{"formula": "MgHgS2", "sg": "R3m, rhombohedral", "xc": "HSE06@PBE", "computed band gap [eV]": 1.78}
{"formula": "Sr2PI", "sg": "R-3m, rhombohedral", "xc": "mBJ", "computed band gap [eV]": 2.24}
{"formula": "wurtzite BeS", "sg": "P63mc", "xc": "LDA (VWN)", "computed band gap [eV]": 3.41, "observed": "BeS (F-43m): band gap 5.5 eV"}
{"formula": "layered LiCoO2", "sg": "R-3m", "case": "+1.5% biaxial strain in the (0001) plane, other dimensions held", "xc": "PBE", "computed band gap [eV]": 1.05}
{"formula": "Rb2LiNbO4", "sg": "Cmc21, orthorhombic", "xc": "HSE06", "computed band gap [eV]": 5.51}
{"formula": "Li2SrSiS4", "sg": "I-42m, tetragonal", "xc": "DD-r²SCANH with spin-orbit coupling", "computed band gap [eV]": 4.63, "observed": "band gap 3.94 eV (tetragonal)"}
{"formula": "CaPbSb2Br4", "sg": "P3m1, trigonal", "xc": "HSE06", "computed band gap [eV]": 1.41}
{"formula": "K2BaBr4", "sg": "I-42d, tetragonal", "xc": "HSE06", "computed band gap [eV]": 5.69}
{"formula": "CsNaBe2Cl6", "sg": "P1", "xc": "DD-r²SCANH with spin-orbit coupling", "computed band gap [eV]": 9.38}
{"formula": "KNO2 (potassium nitrite)", "sg": "Cm, monoclinic", "xc": "HSE06", "computed band gap [eV]": 4.54}
{"formula": "BaGa3SCl3", "sg": "Pm-3m, cubic", "xc": "r²SCAN+D3", "computed band gap [eV]": 0.77}
{"formula": "Cu4O4F", "sg": "C2/c", "xc": "r²SCAN", "computed band gap [eV]": 0.00}
{"formula": "cubic calcium fluoride", "case": "-1% (001) biaxial strain", "xc": "r²SCAN+rVV10", "computed band gap [eV]": 7.92, "observed": "unstrained CaF2 (fluorite, Fm-3m): band gap 12.0 eV"}
{"formula": "α-germanium telluride", "sg": "R3m, rhombohedral", "case": "(0001)-plane biaxial strain: +2%, cell clamped out of plane", "xc": "B3LYP", "computed band gap [eV]": 1.45, "observed": "unstrained GeTe (R3m): optical gap 0.8 eV (crystalline, approximate absorption edge, probably Burstein-shifted above the true gap)"}
{"formula": "LuSCl", "sg": "P21/c, monoclinic", "xc": "HSE06", "computed band gap [eV]": 3.82}
{"formula": "Na3AuF4", "sg": "P-3m1", "xc": "DD-RSH-CAM with spin-orbit coupling", "computed band gap [eV]": 5.50}
{"formula": "zincblende cadmium telluride", "sg": "F-43m, cubic", "case": "-3% [111] uniaxial strain, lateral dimensions fixed", "xc": "PBE", "computed band gap [eV]": 0.74, "observed": "unstrained CdTe (β, F-43m): band gap 1.44 eV (300 K)"}
{"formula": "BaSnS3", "sg": "Pnma, orthorhombic", "case": "start: r²SCAN", "xc": "GW (G0W0 from r²SCAN)", "computed band gap [eV]": 1.97}
{"formula": "Ca2ZnN2", "sg": "I4/mmm, tetragonal", "case": "(001)-plane biaxial strain: +1.6%, cell clamped out of plane", "xc": "HSE06@PBE", "computed band gap [eV]": 1.87, "observed": "unstrained Ca2ZnN2 (crystalline Ca2ZnN2, I4/mmm): band gap 1.6 eV (powder)"}
{"formula": "Ba2LuBiO6", "sg": "R-3, rhombohedral", "xc": "HSE06", "computed band gap [eV]": 3.57}
{"formula": "hexagonal molybdenum ditelluride", "xc": "vdW-DF-cx", "computed band gap [eV]": 0.70, "observed": "band gap 1.0 eV (indirect, bulk)"}
{"formula": "CuGe2P3", "sg": "Cc, monoclinic", "xc": "HSE06", "computed band gap [eV]": 0.64, "observed": "CuGe2P3 (phase not stated): band gap 0.9 eV (298 K)"}
{"formula": "ThOSe (thorium oxyselenide)", "sg": "P4/nmm, tetragonal", "xc": "HSE06", "computed band gap [eV]": 1.61, "observed": "band gap 1.65 eV (single crystal, single-crystal optical absorption)"}
{"formula": "KLaTe2", "sg": "R-3m, rhombohedral", "xc": "HSE06", "computed band gap [eV]": 2.20}
{"formula": "MoO3·H2O", "sg": "P21/c, monoclinic", "xc": "HSE06", "computed band gap [eV]": 3.01}
{"formula": "TiRuCN", "sg": "P3m1, trigonal", "xc": "PBEsol", "computed band gap [eV]": 0.00}
{"formula": "Rb2NbVO6", "sg": "C2/m, monoclinic", "xc": "HSE06", "computed band gap [eV]": 4.60}
{"formula": "YZr2TaO8", "sg": "P2/c", "xc": "HSE06", "computed band gap [eV]": 4.99}
{"formula": "chalcopyrite InAlAs2", "xc": "HSE06", "computed band gap [eV]": 1.58}
{"formula": "BaIr2H7", "sg": "Cmmm, orthorhombic", "xc": "PBEsol", "computed band gap [eV]": 0.00}
{"formula": "BeZnS2", "sg": "P3m1, trigonal", "case": "-1.5% (0001) biaxial strain", "xc": "MS2", "computed band gap [eV]": 3.35}
{"formula": "α-CsReO4", "sg": "I41/amd", "xc": "optB86b-vdW", "computed band gap [eV]": 4.27}